DFT results

r2SCAN+rVV10 with HSE06 band edges run on iridium(001)/zirconia(1̄11) (baddeleyite structure) interface finished: Schottky barrier to the conduction band = 2.20 eV
r2SCAN+rVV10 run on AlPoBr [P21/c] finished: V_zz(Al) = -0.72 ×10²¹ V/m², η of the EFG at Al = 0.92, Al NQCC (absolute value) = 2.54 MHz, position of the highest-frequency peak in the aluminum NQR spectrum = 0.680 MHz, V_zz(Po) = -22.9 ×10²¹ V/m², η of the EFG at Po = 0.81
DFT-r2SCAN run on hexagonal HfLa₃P₅ [P6₃/mcm, no. 193] finished: ρλ product along the least favorable axis = 57.9 ×10⁻¹⁶ Ω m²
DFT-r2SCAN run on cubic Al₂Mg₃Si₃O₁₂ [Ia3̄d, no. 230] finished: nearest-neighbour bond length d(Si–O) = 1.63 Å, nearest-neighbour bond length d(Al–O) = 1.89 Å, nearest-neighbour bond length d(Mg–O) = 2.20 Å
r2SCAN+U+rVV10 run on rhombohedral VK₂RbBr₆ [R3, no. 146] finished: formation energy from the elements = -1.57 eV atom⁻¹
DFT-r2SCAN run on rhombohedral IrMgBa₃O₆ [R3̄c, no. 167] finished: ratio of bulk modulus to shear modulus = 2.23, longitudinal wave velocity = 4.94 km/s, transverse sound velocity = 2.61 km/s, v_m = 2.92 km/s, Θ_D = 350 K, minimum phonon thermal conductivity = 0.91 W m⁻¹ K⁻¹
DFT-PBEsol run on cubic Fe [Fm3̄m, no. 225], ε_[111] = +0.5%, uniaxial (remark: doubtful) finished: magnetic moment per atom = 0.43 μB/atom; vs expt.: unstrained Fe (phase not stated): saturation moment per atom 2.22 μB (bulk crystalline)
PBE0 run on h-BN [P63/mmc], B vacancy (remark: v_B can rearrange into a lower defect) finished: (1-/0) CTL above the VBM = 1.99 eV, (2-/1-) CTL above the VBM = 4.26 eV
DFT-PBEsol run on BeZnS2 [I-42d] finished: lowest zone-centre optic mode frequency (negative when imaginary) = 111.8 cm⁻¹, mean high-frequency relative permittivity = 5.766, static refractive index n(0) averaged over directions = 2.401, Δn (n_e − n_o) = -0.033
DFT-r2SCAN run on Ce3Ru2Au2Si4 [Immm] finished: magnetic moment per atom = 0.00 μB/atom
DFT-r2SCAN run on hexagonal ScTlS₂ [P6₃/mmc, no. 194] finished: 6s orbital population per Tl atom (occupied states) = 1.8, centroid of the occupied Tl 6s PDOS (E_VBM = 0) = -4.93 eV, 6p orbital population per Tl atom (occupied states) = 0.9, 3d orbital population per Sc atom (occupied states) = 1.6, 3p orbital population per S atom (occupied states) = 4.8, centroid of the occupied S 3p PDOS (E_VBM = 0) = -2.78 eV
DFT-r2SCAN run on hexagonal CuRhBa [P6̄m2, no. 187] finished: ρλ product along the least favorable axis = 82.9 ×10⁻¹⁶ Ω m²
r2SCAN+rVV10 run on SrMg₂As₂(0001) [P3̄m1] deposited on barium titanate (010) [Amm2] finished: W_sep = 0.95 J m⁻², shortest interfacial contact distance = 1.95 Å, interface dipole potential step ΔV = 0.62 eV
DFT-r2SCAN run on rhombohedral Cr₃Mg₂YS₈ [R3̄m, no. 166], T/K = 600 finished: median mean free path of heat carriers = 48 nm, median phonon group velocity (heat-carrying modes) = 2.8 km/s, median τ of heat-carrying phonons = 15 ps
DFT-HSE06 run on tetragonal SnGdN [P4/nmm, no. 129] finished: lowest zone-centre optic mode frequency (negative when imaginary) = 19.09 cm⁻¹
DFT-r2SCAN run on tetragonal Pt₄Rh₄V [I4/mmm, no. 139] finished: V_zz(V) = -0.04 ×10²¹ V/m², η of the EFG at V = 0.00, V NQCC (absolute value) = 0.051 MHz, position of the highest-frequency peak in the vanadium NQR spectrum = 0.011 MHz, V_zz(Rh) = 1.10 ×10²¹ V/m²
DFT-r2SCAN run on Mg3Cu8Ga [R3m] finished: orbital-resolved DOS at E_F for Cu 3d (eV⁻¹ per Cu atom) = 0.12, orbital-resolved DOS at E_F for Ga 4s (eV⁻¹ per Ga atom) = 0.077, orbital-resolved DOS at E_F for Ga 4p (eV⁻¹ per Ga atom) = 0.94
DFT-r2SCAN run on α-IrV (remark: With all its spins parallel, the crystal lies 0.47 meV per spin above this order in r2SCAN, which is far less than in the model. So its spins don't follow the model, and none of these values can be relied on) finished: mean atomic spin moment of vanadium including its induced spin density = 0.21 Bohr magnetons
a Pourbaix diagram (r2SCAN, with tabulated energies of ions and oxides) run on trigonal W₁₃Ti₃La₈O₅₁ [P3m1, no. 156], pH: 7 finished: Pourbaix decomposition energy at pH 7 and 1.23 V = 0.27 eV atom⁻¹, proportion of atoms other than O and H forming aqueous or gaseous species at 1.23 V and pH 7 = 88 %, V(O-containing solid products)/V(parent) at pH 7, E = 1.23 V = 0.1
r2SCAN+rVV10 run on rhombohedral Ti₆CN₅ [R32, no. 155] finished: formation energy from the elements = -1.44 eV atom⁻¹
r2SCAN+rVV10 run on Li4Dy3TmTe8 [R-3m] finished: basal-plane hole effective mass = 0.81 m0, hole effective mass along the c axis = 0.37 m0
DFT-PBEsol run on orthorhombic B₃N₂P [Imm2, no. 44] finished: polycrystalline transverse sound velocity = 8.711 km/s, elastic-constant Debye temperature T_D = 1446 K
r2SCAN+U run on Fe7(P6TeO24)(PO4)6 [P1] finished: 5p orbital population per Te atom (occupied states) = 1.3, centroid of the occupied Te 5p PDOS (E_VBM = 0) = -8.20 eV, 2p orbital population per O atom (occupied states) = 4.9, centroid of the occupied O 2p PDOS (E_VBM = 0) = -2.91 eV
DFT-r2SCAN run on tetragonal Pt₄Ni₄V [I4/mmm, no. 139] finished: modulus of rigidity = 104 GPa, Young's modulus of elasticity = 272 GPa, lateral contraction ratio ν = 0.31, density ρ = 15.2 g cm⁻³, B = 242 GPa, universal elastic anisotropy (A_U) = 0.45
DFT-r2SCAN run on orthorhombic GaInCu [Pmmm, no. 47] finished: interband contribution to ε_2 at 0.5 eV = 71, interband contribution to ε_2 at 0.75 eV = 35, interband contribution to ε_2 at 1 eV = 29, interband contribution to ε_2 at 1.25 eV = 37, interband contribution to ε_2 at 1.5 eV = 44, interband contribution to ε_2 at 2 eV = 40
DFT-r2SCAN run on half-Heusler BiCuMg finished: modulus of rigidity = 34.1 GPa, Young's modulus of elasticity = 86.9 GPa, lateral contraction ratio ν = 0.28, density ρ = 7.66 g cm⁻³, B = 64.4 GPa, universal elastic anisotropy (A_U) = 0.20
DFT-r2SCAN run on monoclinic La₂N₂S [C2/c, no. 15], T/K = 300 finished: ω at 50% κ_ph accumulation = 52 cm⁻¹, ω at 90% κ_ph accumulation = 208 cm⁻¹
DFT-r2SCAN run on Sc14MgZr [Amm2] finished: ⟨q_Bader⟩(Sc) = 0.33 e, ⟨q_Bader⟩(Mg) = -1.01 e, ⟨q_Bader⟩(Zr) = -3.15 e
DFT-PBEsol run on trigonal Ga₂In₂MgBa [P3̄m1, no. 164] finished: cell volume per atom = 25.2 Å³ per atom
DFT-r2SCAN run on Ti3CuZn2 [P4/mmm] finished: lowest zone-centre optic mode frequency (negative when imaginary) = 106.8 cm⁻¹
r2SCAN+rVV10 run on orthorhombic ZrMnBa₂Te₅ [Cmc2₁, no. 36] finished: modulus of rigidity = 17.0 GPa, Young's modulus of elasticity = 43.5 GPa, lateral contraction ratio ν = 0.28, density ρ = 5.71 g cm⁻³, B = 32.2 GPa, universal elastic anisotropy (A_U) = 0.77
r2SCAN+rVV10 run on calcium sulfate (001) [Cmcm] deposited on lithium cyanamide (101) [I4/mmm] finished: W_sep = 0.60 J m⁻², shortest interfacial contact distance = 1.92 Å, interface dipole potential step ΔV = 0.87 eV